Compound  Symmetry  System  Theory  Remark  Result  observed
Li5HF4  R-3m  -  mBJ  -  calculated E_gap 8.93 eV  -
ordered Ba2AsCl0.5I0.5  P2/m, monoclinic  neutral antisite Cl on the As sublattice (site 1 of 2), relative to the pure elements, supercell of 32 atoms  LDA  doubtful: it includes the strain energy of another functional's geometry  formation enthalpy -0.46 eV  -
Ni3P2Se8  P-3m1, trigonal  -  HSE06  -  calculated E_gap 1.40 eV  -
Sc4Se3S  Cmmm  spin-orbit: if heavy  r2SCAN with the coupling to phonons  -  γ (r2SCAN, with SOC correction if any) 14.45 mJ/(mol K²)  -
C16H11CdIN2O  P-1, triclinic  -  r2SCAN+rVV10  -  C11 21.0 GPa; C12 6.0 GPa; C13 7.1 GPa; C22 21.9 GPa; C23 7.3 GPa; C33 18.4 GPa  -
Ba4HgI5  Immm, orthorhombic  -  r2SCAN+rVV10  -  hull distance 72 meV atom⁻¹; cohesive energy of the solid 3.32 eV/atom; density 4.84 g cm⁻³; formation energy E_f calculated with spin–orbit coupling (SOC) -1.627 eV/atom  -
rubidium tetrafluoroaluminate (RbAlF4)  P4/mmm, tetragonal  -  r²SCAN  -  G 35.9 GPa; Young's modulus 91.0 GPa; Poisson coefficient 0.27; density 3.73 g cm⁻³; bulk modulus under hydrostatic loading 62.6 GPa; universal anisotropy 1.3  -
CrB-type nickel monoboride  -  -  r²SCAN  without LO-TO splitting  highest optical phonon frequency at Γ 794 cm-1  -
ErCoC  P42/mmc  -1.6% uniaxial strain along [100]  r²SCAN  doubtful: the cells may be in different spin or electronic states, so their differences needn't come from the stated change  V/N 14.5 A^3/atom  -
NbCoPt2  P4/mmm  -  r²SCAN  -  Vzz(Nb) -3.10 ×10²¹ V/m²; Nb-site field-gradient asymmetry parameter 0.00; size of the Nb NMR quadrupolar coupling CQ 24.0 MHz; highest-frequency Nb NQR line 4.00 MHz; Vzz(Co) -2.52 ×10²¹ V/m²; Co-site field-gradient asymmetry parameter 0.00  -
sodium orthostannate (Na4SnO4)  P-1, triclinic  -  GW (G₀W₀@r2SCAN)  -  calculated minimum direct band gap 4.90 eV; spectral weight of the quasiparticle peak at the VBM 0.75; quasiparticle weight at the conduction band minimum 0.84; calculated band gap including spin-orbit coupling 4.90 eV; calculated lowest direct energy gap with spin–orbit effects 4.90 eV  -
Ge2SeS  P21/m  -  r2SCAN + spin-orbit coupling  The undoped crystal's own electrons and holes change the coefficient by 10 μV/K or more up to 10¹⁸ per cm³ at 900 K, and the second set's often at heavier doping and lower temperature too. Those values hang on the gap, and on giving electrons and holes the same relaxation time. r2SCAN usually makes a gap too narrow. HSE06 gives these bands a gap of 1.52 eV  electrical conductivity per relaxation time σ/τ of the undoped material at 600 K 9.8e-05 ×10¹⁸ per Ω m s; electrical conductivity per relaxation time σ/τ of the undoped material at 900 K 0.0099 ×10¹⁸ per Ω m s  -
TiNi5P  P4/mmm, tetragonal  -  r²SCAN  -  unscreened Drude plasma frequency ħω_p 2.64 eV; minimum principal-axis bare plasma energy ħω_p,min 2.48 eV; lowest plasmon energy ħω_pl 17.14 eV; solar-weighted absorptance of an optically thick sample 40 %; fraction of daylight transmitted by a 10-nm-thick film 13 %; width of the hyperbolic region 0.00 eV  -
zinc indate (ZnIn2O4)  Pnma, orthorhombic  -  r²SCAN  -  bulk modulus 117 GPa  -
CdS  P63mc  S on Cd's site, site 2b at 1/3 2/3 0.17  HSE06  -  E(-1/-2) - E_VBM 1.98 eV; E_CBM - E(-1/-2) 0.19 eV  -
Gd2Pd3PtSn2  P3m1  -  r²SCAN  -  gadolinium 5d density of states at the Fermi energy per eV per gadolinium atom 0.56; gadolinium 4f density of states at the Fermi energy per eV per gadolinium atom 0.031; palladium 4d density of states at the Fermi energy per eV per palladium atom 0.18; platinum 5d density of states at the Fermi energy per eV per platinum atom 0.19; tin 5s density of states at the Fermi energy per eV per tin atom 0.027; tin 5p density of states at the Fermi energy per eV per tin atom 0.61  -
MgHg2SSe2  Cmc2_1, orthorhombic  -  LDA  -  directionally averaged hole effective mass (harmonic mean) 0.175 mₑ  -
RbGdW2O8  C2/c, monoclinic  -  r²SCAN  -  V/N 13.6 A^3/atom  volume 13.53 Å³/atom (293 K, diffraction)
Sc3Ir3Co3Al2In  Imm2, orthorhombic  -  HSE06  -  formation energy from the elements -0.70 eV/atom  -
NbMn2Pt9  P4/mmm, tetragonal  -  r2SCAN + spin-orbit coupling  -  magnetocrystalline anisotropy constant -1.68 MJ/m³; MCA energy -0.96 meV per magnetic atom; total spin magnetisation (μ₀M_spin) 0.64 T  -
CaMg3Ag  Cmmm, orthorhombic  -  r²SCAN  metallic, and in good metals electrons carry most of the heat  Pugh's ductility index (B/G) 1.82; longitudinal elastic wave velocity (vl) 4.80 km/s; shear sound velocity 2.70 km/s; Debye velocity 3.01 km/s; θD 308 K; minimum lattice contribution to the thermal conductivity 0.67 W m⁻¹ K⁻¹  -
P-4m2 InGaSb2(100) [zincblende (110)] on R-3 CaPtF6(01-12)  -  -  r2SCAN+rVV10  -  work per unit area to separate the interface into two free surfaces 0.66 J m⁻²; closest atomic contact across the interface 1.92 Å; interfacial dipole -0.82 eV  -
KLYF (KLiYF5)  P2_1/c, monoclinic  vacancy on the F sublattice, Wyckoff position 4e at (0.04, 0.51, 0.82)  DD-RSH-CAM  -  E(+1/0) - E_VBM 10.63 eV; E_CBM - E(+1/0) 3.06 eV; E(0/-1) - E_VBM 11.88 eV; E_CBM - E(0/-1) 1.81 eV  -
Sr3AlAs3  Cmce, orthorhombic  Co-for-Al substitution  r2SCAN+rVV10 with HSE06 band edges  -  number of unpaired electrons (q = 0) 4; number of unpaired electrons (q = -1) 3  -
I4/mmm Pt2Si(101) on P-3m1 CaO2H2(0001)  -  -  r2SCAN+rVV10  -  closest atomic contact across the interface 2.41 Å; interfacial dipole 0.79 eV  -
ordered Cs0.5Na0.5MgAs  P4mm, tetragonal  -  r2SCAN+rVV10 shifted to the HSE06 gap  -  static refractive index n(0) 2.60; high-frequency dielectric constant ε∞ 6.75; refractive index n (λ = 589 nm) 3.04; optical birefringence (λ → ∞) 0.009; double refraction for 589 nm light 0.291; direct optical absorption onset E_onset at 1 μm⁻¹ 1.55 eV  -
Cs3Au3As2  R-3m  -  r2SCAN+rVV10 shifted to the HSE06 gap  -  calculated blueshift of the absorption onset from the bandgap 0.14 eV; direct optical absorption onset E_onset at 10 μm⁻¹ 2.52 eV; direct-transition absorption coefficient α(589 nm) 1.8 per μm; ideal PCE at 0.5 μm absorber thickness (direct transitions only) 19.8 %  -
GaAl2Bi3  Imm2  -  r²SCAN  -  lowest q = 0 optical phonon frequency ν_opt (minus sign if imaginary) 42.47 cm-1; mean κ_lat (T = 300 K) 18.71 W m⁻¹ K⁻¹; isotopically pure lattice thermal conductivity κ_pure at 300 K, averaged over x, y and z 18.76 W m⁻¹ K⁻¹  -
monoclinic zirconia  P2_1/c, monoclinic  complex of an Al-for-Zr substitution and a Mg-for-Zr substitution  HSE06  the host may rearrange around Al_Zr–Mg_Zr(-1)  metastable E(-1/-2) - E_VBM 2.30 eV; metastable E_CBM - E(-1/-2) 2.90 eV  -
Y5Al2Sb  I4/mcm, tetragonal  -  r²SCAN  -  yttrium 4d density of states at the Fermi energy per eV per yttrium atom 1.21; aluminum 3p density of states at the Fermi energy per eV per aluminum atom 0.26; antimony 5s density of states at the Fermi energy per eV per antimony atom 0.007; antimony 5p density of states at the Fermi energy per eV per antimony atom 0.062  -
CaCoSi2O6  C2/c, monoclinic  -  r2SCAN+U  -  cobalt 3d occupation number per atom 7.2; Co 3d-band center vs. VBM (occupied states) -2.31 eV; silicon 3p occupation number per atom 0.9; Si 3p-band center vs. VBM (occupied states) -5.64 eV; oxygen 2p occupation number per atom 5.2; O 2p-band center vs. VBM (occupied states) -3.88 eV  -
Sr2OI2  Ibam, orthorhombic  -  r2SCAN+D3(BJ)  -  one-third of the trace of the high-frequency dielectric tensor 3.652; directionally averaged long-wavelength refractive index 1.911  -